[HSE06] Cr4MnCaSe8 (F-43m), +0.5% uniaxial strain along [111] (remark: without LO-TO splitting): highest zone-center phonon = 290 cm-1
[r²SCAN] Mg2AsO4F (Cc) (remark: without LO-TO splitting): highest zone-center phonon = 931 cm-1
[PBEsol] Nb2SrBa3O9 (P-3m1) (remark: without LO-TO splitting): highest zone-center phonon = 820 cm-1
[r2SCAN+rVV10] magnesium fluoride (101)/rhodium(111) interface (remark: this method missed its lab check): static permittivity of the film's bulk crystal along the normal = 4.72, electronic permittivity of the film's bulk crystal along the normal = 1.98
[HSE06] CaAs2O6 (P-31m): magnetic moment = 0.00 μB/atom
[r2SCAN+rVV10] PaP2O6F2 (P-3m1): energy above hull = 12 meV/atom, cohesive energy = 5.97 eV/atom, density = 4.67 g/cm³, formation energy with spin-orbit coupling = -2.986 eV/atom
[r2SCAN+rVV10] CrPSe3S (C2/m), at 600 K: cubic forces at classical thermal displacements percent of harmonic = 24, four phonon percent of heat carrying phonons scattering = 10, tunnelling percent of conductivity = 4
[r2SCAN+U] wolframite-type nickel molybdate: largest atomic moment = 1.69 μB, magnetisation = 0.00 T, lead of parallel spins over the best other order = -10 meV per magnetic atom [measured: NiMoO4 (C2/m): ordered moment 1.45 μB (for Ni, 1.5 K, neutron powder diffraction)]
[r2SCAN+rVV10] Sn2CdBeAs4 (I-42m): shear modulus = 35 GPa, Young's modulus = 89 GPa
[r2SCAN with HSE06 band edges] α-bismuth tantalate, antisite tantalum on the bismuth sublattice, in the growth that favours it most: formation energy with Fermi level at valence band top (charge +2) = -3.27 eV, formation energy with Fermi level at valence band top (charge -1) = 7.48 eV, formation energy with Fermi level at valence band top (charge -2) = 11.17 eV
[PET-OMat-S (machine-learned potential)] AgLaAlCa (P4mm): lowest optical phonon at the zone centre (negative if imaginary) = 78.44 cm⁻¹
[r²SCAN] ScCuEuSeS2 (Cmcm): nearest neighbours (Cu–S) = 2.28 Å, nearest neighbours (Cu–Se) = 2.42 Å, nearest neighbours (Sc–S) = 2.63 Å, nearest neighbours (Eu–S) = 3.00 Å